Calculated properties

titanium tin oxide (Ti5Sn3O) (P63/mcm, hexagonal); r²SCAN with the coupling to phonons; Sommerfeld coefficient γ in r2SCAN: 15.71 mJ/(mol K²)
Cs2SrGeCl6 (Fm-3m, cubic); r²SCAN+rVV10; energy above hull: 46 meV/atom; cohesive energy: 3.65 eV/atom; density: 3.29 g/cm³
CaRhAuGa2 (P4/nmm); r2SCAN meta-GGA; states at Fermi level with spin-orbit coupling: 0.46 per eV per atom
Ag (Fm-3m), -0.8% uniaxial strain along [111]; AM05; density of states within about 0.2 eV of the Fermi level: 0.261 states/eV per atom; mean Fermi velocity: 14.23 10⁵ m/s; Drude plasma energy (mean over directions): 9.213 eV; Drude plasma energy (in the basal plane): 9.200 eV; Drude plasma energy (along c): 9.238 eV; resistivity times mean free path, ρλ (mean over directions): 8.372 10⁻¹⁶ Ω m² [observed: unstrained Ag (Fm-3m): plasma energy = 9.01 eV (Drude fit by eye to infrared optical constants), plasma energy = 8.88 eV (Drude fit to reflectance)]
scandium tin tantalum oxide (ScSn2TaO6) (Amm2, orthorhombic); PET-OMAD-S (machine-learned potential) (remark: without LO-TO splitting); highest zone-center phonon: 730 cm-1
wurtzite AlN, at the r2SCAN geometry; an optimally tuned hybrid; calculated least direct gap: 6.48 eV [observed: band gap = 6.2 eV (2H, 300 K)]
platinum telluride (PtTe) (R-3m, rhombohedral), (0001) surface plane; r2SCAN meta-GGA; work function: 4.44 eV
HgIBr3 (C2/m, monoclinic); r²SCAN+rVV10; formation energy: -0.25 eV/atom
LiNi16Si24Te8 (R-3m, rhombohedral); r2SCAN meta-GGA; calculated band gap: 0.00 eV
NaRuH2Cl8 (C2/m, monoclinic); r²SCAN+rVV10; elastic constant (C11): 18.5 GPa; elastic constant (C12): 10.4 GPa; elastic constant (C13): 6.8 GPa; elastic constant (C22): 14.8 GPa; elastic constant (C23): 6.0 GPa; elastic constant (C33): 32.8 GPa
thallium mercury palladium chloride (Tl2Hg2PdCl8) (C2/m, monoclinic), negative charge carriers (e⁻); r²SCAN + SOC; highest power factor over relaxation time (300 K): 14 ×10¹⁰ W/(m K² s); highest power factor over relaxation time (600 K): 18 ×10¹⁰ W/(m K² s); highest power factor over relaxation time (900 K): 19 ×10¹⁰ W/(m K² s)
potassium magnesium arsenide (KMg4As3) (P4/mmm, tetragonal); DFT (PBEsol); lowest optical phonon at the zone centre (negative if imaginary): 39.51 cm⁻¹
Bi2PdGeSb2O12 (P312, trigonal); r²SCAN+rVV10; formation energy: -1.45 eV/atom
scheelite-type NaNdW2O8 (I-4, tetragonal); r2SCAN meta-GGA; shear modulus: 35 GPa; Young's modulus: 90 GPa
ordered RuSe0.5S1.5 (P21, monoclinic); r2SCAN meta-GGA; mean Bader charge (Ru): 0.60 e; mean Bader charge (Se): -0.08 e; mean Bader charge (S): -0.38 e
cadmium gallium chromium oxide (Cd2Ga3CrO8) (R-3m, rhombohedral); r²SCAN + SOC; orbital moments (spins along c, Cr): -0.022 μB; orbital moments (spins along a, Cr): -0.026 μB
BaAl2O4 (Ama2), holes; r²SCAN + SOC; highest power factor over relaxation time (600 K): 21 ×10¹⁰ W/(m K² s); highest power factor over relaxation time (900 K): 26 ×10¹⁰ W/(m K² s)
rubidium potassium sodium arsenide (RbKNaAs) (P63mc, hexagonal); BLYP; bulk modulus: 10 GPa
Nb-Ru compound NbRu5 (Cmmm, orthorhombic); r2SCAN meta-GGA; density of states within about 0.2 eV of the Fermi level: 0.993 states/eV per atom
Ca2BN2F (Pnma, orthorhombic); r2SCAN meta-GGA; electron density of states mass: 1.5 m_e; effective density of conduction states at 300 K: 4.8e+19 per cm³; distance to the next conduction band: 0.00 eV; hole mass: 1.3 m_e; hole density of states mass: 1.3 m_e; effective density of valence states at 300 K: 3.9e+19 per cm³
Ru-Ir-Co compound Ru2Ir3Co2 (C2/m, monoclinic); PBEsol+DMFT; largest lasting moment of a d shell in the paramagnet: 0.550 μB; largest instantaneous moment of a d shell: 1.604 μB; mass enhancement of the quasiparticles: 1.483
indium selenide (In2Se5) (Cc, monoclinic), mobile holes (h⁺); r²SCAN + SOC; highest power factor over relaxation time (300 K): 7.4 ×10¹⁰ W/(m K² s); highest power factor over relaxation time (600 K): 14 ×10¹⁰ W/(m K² s); highest power factor over relaxation time (900 K): 18 ×10¹⁰ W/(m K² s)
Ca2CdPBi (Cmc21, orthorhombic), uniaxial strain ε = -0.75% along [100]; DFT (PBEsol); volume: 26.1 Å³/atom
copper vanadium oxide (CuVO4) (Imma, orthorhombic), mobile holes (h⁺); HSE06 + SOC; highest power factor over relaxation time (300 K): 9.0 ×10¹⁰ W/(m K² s); highest power factor over relaxation time (600 K): 29 ×10¹⁰ W/(m K² s); highest power factor over relaxation time (900 K): 45 ×10¹⁰ W/(m K² s)
Ti-Mn-Ru compound TiMnRu2 (Fm-3m, cubic); r2SCAN meta-GGA; electrons per atom (filled shells, Ti 3d): 2.7; band centre from the Fermi level (filled shells, Ti 3d): -2.49 eV; electrons per atom (filled shells, Mn 3d): 5.5; band centre from the Fermi level (filled shells, Mn 3d): -2.78 eV; electrons per atom (filled shells, Ru 4d): 7.5; band centre from the Fermi level (filled shells, Ru 4d): -2.57 eV
Fe3Rh4Cd (Im-3m), double counting: fixed, bands: r2scan, kelvin: 600; r²SCAN+DMFT at 600 K with a fixed double counting; magnetic ions' share of the states at the poorer edge of the gap by DMFT, taken as 0 if there is no gap or a wide band sets it: 0.00 %; mean lasting moment of the Fe atoms by DMFT: 2.88 μB
titanium vanadium antimonide (TiV2Sb) (P42/mmc, tetragonal); r2SCAN meta-GGA (remark: metallic, and in good metals electrons carry most of the heat); bulk over shear modulus: 1.72; longitudinal sound speed: 5.34 km/s; transverse sound speed: 3.05 km/s; mean sound speed: 3.39 km/s; Debye temperature: 400 K; minimum lattice thermal conductivity: 1.0 W/(m K)
HfNbB4 (Immm); r2SCAN meta-GGA; resistivity times mean free path along worst axis: 10.9 ×10⁻¹⁶ Ω m²
ordered Cs0.5Rb0.5AuSe (Amm2, orthorhombic); r²SCAN+rVV10 shifted to the HSE06 gap; onset of direct absorption at 1 per μm: 3.13 eV; calculated onset above band gap: 0.56 eV; onset of direct absorption at 10 per μm: 3.62 eV; direct absorption at 589 nm: 0.00 per μm; efficiency of an ideal solar cell 0.5 μm thick by direct absorption: 3.1 %
(H3O)4(SO4)2·9H2O (Cm); HSE06 hybrid DFT; calculated least direct gap: 7.24 eV; calculated band gap with spin-orbit coupling: 7.24 eV
Ba-Sr-Sn compound BaSrSn (F-43m, cubic); DFT-LDA; lowest optical phonon at the zone centre (negative if imaginary): 95.37 cm⁻¹
Nb contact on InGaAs2(110); r2SCAN meta-GGA; interface energy: 0.25 J/m²